TaPt [P4/mmm]
functional: r²SCAN
E_hull: 0.0 meV atom⁻¹
E_coh per atom: 7.51 eV/atom
D(EF): 0.50 per eV per atom
Sommerfeld parameter γ from the bare DOS at EF: 2.36 mJ/(mol K²)
volumetric mass density: 19.36 g/cc
ΔHf (incl. SOC): -0.688 eV/atom

rock-salt niobium carbide (NbC)
functional: PBEsol+DMFT
electronic specific-heat coefficient γ: 1.850 mJ/(mol K²)
measured: Sommerfeld coefficient 2.84 mJ/(mol K²) (nearly stoichiometric composition)

IrY7S5 [Cmc2_1]
functional: r²SCAN
E_hull: 2 meV atom⁻¹
E_coh per atom: 5.82 eV/atom
D(EF): 0.38 per eV per atom
Sommerfeld parameter γ from the bare DOS at EF: 11.6 mJ/(mol K²)
volumetric mass density: 5.52 g/cc
ΔHf (incl. SOC): -1.918 eV/atom

InTi2HfC [P4/mmm]
functional: PBEsol+DMFT
electronic specific-heat coefficient γ: 11.275 mJ/(mol K²)

Zr6BBi2 [P-62m]
functional: r²SCAN
E_hull: 0.0 meV atom⁻¹
E_coh per atom: 5.47 eV/atom
D(EF): 0.32 per eV per atom
Sommerfeld parameter γ from the bare DOS at EF: 6.84 mJ/(mol K²)
volumetric mass density: 8.40 g/cc
ΔHf (incl. SOC): -0.463 eV/atom

CuRh2Zr3 [Cmmm]
functional: r²SCAN
E_hull: 57 meV atom⁻¹
E_coh per atom: 5.90 eV/atom
D(EF): 0.73 per eV per atom
Sommerfeld parameter γ from the bare DOS at EF: 10.26 mJ/(mol K²)
volumetric mass density: 8.57 g/cc

CuAu [R-3m]
functional: PET-OMAD-S (machine-learned potential)
frequency of the lowest Γ-point optical mode (negative values denote imaginary frequencies): 110.4 cm⁻¹
mean linear expansion coefficient α at room temperature: 14.60 ppm/K
linear thermal expansivity normal to the c-axis at room temperature: 8.183 ppm/K
linear thermal expansion coefficient parallel to the c axis at room temperature: 27.44 ppm/K
mode-averaged Grüneisen parameter at room temperature: 2.484
heat capacity at room temperature under constant pressure: 49.90 J/(mol K)
measured: CuAu (phase not stated): heat capacity 11.9 cal/(mol K) (298.15 K); CuAu (ordered, face-centred tetragonal, P4/mmm): linear thermal expansion coefficient 13.3 10⁻⁶/K (293 K)

GaIr2Sc6 [Immm]
functional: r²SCAN
E_hull: 57 meV atom⁻¹
E_coh per atom: 5.29 eV/atom
D(EF): 0.92 per eV per atom
Sommerfeld parameter γ from the bare DOS at EF: 19.53 mJ/(mol K²)
volumetric mass density: 6.47 g/cc
ΔHf (incl. SOC): -0.704 eV/atom

BiYBa [I4/mmm]
functional: r2SCAN+rVV10
E_hull: 30 meV atom⁻¹
E_coh per atom: 3.94 eV/atom
D(EF): 0.67 per eV per atom
Sommerfeld parameter γ from the bare DOS at EF: 4.77 mJ/(mol K²)
volumetric mass density: 6.46 g/cc
ΔHf (incl. SOC): -0.880 eV/atom

Ca2CuTaO6 [P21/m]
functional: r²SCAN
E_hull: 97 meV atom⁻¹
E_coh per atom: 5.90 eV/atom
D(EF): 0.05 per eV per atom
Sommerfeld parameter γ from the bare DOS at EF: 1.3 mJ/(mol K²)
volumetric mass density: 5.88 g/cc
ΔHf (incl. SOC): -2.596 eV/atom

MnLiC [Pbcm], double counting: fixed, bands: pbesol, kelvin: 600
functional: PBEsol+DMFT at 600 K with a fixed double counting
DMFT magnetic-ion character of the band-edge states (lesser of the two edge values, 0 if there is no gap or a broad band defines it): 0.00 %
electronic heat capacity coefficient by DMFT: 23.1 mJ/(mol K²)

MoW3Si2 [Fmm2]
functional: PBEsol+DMFT
electronic specific-heat coefficient γ: 8.436 mJ/(mol K²)

Ir2Al9 [P21/c]
functional: r²SCAN
heat capacity at 50 K and constant volume: 45 J/(mol K)
heat capacity at 100 K and constant volume: 129 J/(mol K)
heat capacity at 200 K and constant volume: 214 J/(mol K)
heat capacity at 298 K and constant volume: 244 J/(mol K)
heat capacity at 600 K and constant volume: 266 J/(mol K)
heat capacity at 1000 K and constant volume: 272 J/(mol K)

PtSr2 [Fm-3m]
functional: r²SCAN
E_hull: 0.0 meV atom⁻¹
E_coh per atom: 3.80 eV/atom
D(EF): 0.10 per eV per atom
Sommerfeld parameter γ from the bare DOS at EF: 0.72 mJ/(mol K²)
volumetric mass density: 6.19 g/cc
ΔHf (incl. SOC): -0.676 eV/atom

Ti5In2Bi [I4/mmm], (100) surface, 4.2 Å film
functional: PBEsol+DMFT
electronic specific-heat coefficient γ: 28.840 mJ/(mol K²)

VTaGe [Imma]
functional: PBEsol+DMFT
electronic specific-heat coefficient γ: 6.372 mJ/(mol K²)

PtSi2 [Pnnm]
functional: r²SCAN
heat capacity at 50 K and constant volume: 14.1 J/(mol K)
heat capacity at 100 K and constant volume: 34.5 J/(mol K)
heat capacity at 200 K and constant volume: 57.6 J/(mol K)
heat capacity at 298 K and constant volume: 65.7 J/(mol K)
heat capacity at 600 K and constant volume: 72.3 J/(mol K)
heat capacity at 1000 K and constant volume: 73.8 J/(mol K)

CrFeAs [P-62m]
functional: r²SCAN
E_hull: 127 meV atom⁻¹
E_coh per atom: 3.82 eV/atom
D(EF): 0.70 per eV per atom
Sommerfeld parameter γ from the bare DOS at EF: 4.98 mJ/(mol K²)
volumetric mass density: 6.97 g/cc

CoRhCaP2 [I-4m2]
functional: PBEsol+DMFT
electronic specific-heat coefficient γ: 11.650 mJ/(mol K²)

Pd3In [P63/mmc]
functional: PBEsol+DMFT
electronic specific-heat coefficient γ: 3.468 mJ/(mol K²)

Ti3Y5N8 [R-3m], [1-100] axis strained by +1.6%, remaining dimensions unchanged
functional: PBEsol+DMFT
electronic specific-heat coefficient γ: 14.00 mJ/(mol K²)

PtTe [R-3m]
functional: r2SCAN+rVV10
E_hull: 0.0 meV atom⁻¹
E_coh per atom: 4.68 eV/atom
D(EF): 0.44 per eV per atom
Sommerfeld parameter γ from the bare DOS at EF: 2.10 mJ/(mol K²)
volumetric mass density: 11.69 g/cc
ΔHf (incl. SOC): -0.340 eV/atom
measured: Sommerfeld coefficient 3 mJ/(mol K²) (from 0.63 to 2.3 K, from the heat capacity, on a single crystal)

Al2ZnAu7 [I4/mmm]
functional: r²SCAN
E_hull: 21 meV atom⁻¹
E_coh per atom: 3.49 eV/atom
D(EF): 0.30 per eV per atom
Sommerfeld parameter γ from the bare DOS at EF: 7.0 mJ/(mol K²)
volumetric mass density: 14.05 g/cc
ΔHf (incl. SOC): -0.241 eV/atom

OsB [P-6m2]
functional: r2SCAN, harmonic
ratio of the upper to the lower edge of the first phononic band gap (r2SCAN, 1 if gapless): 1.94
zero-point energy (ZPE) calculated with r2SCAN: 72.2 meV atom⁻¹
r²SCAN-calculated S_vib at 298 K: 36.2 J/(mol K)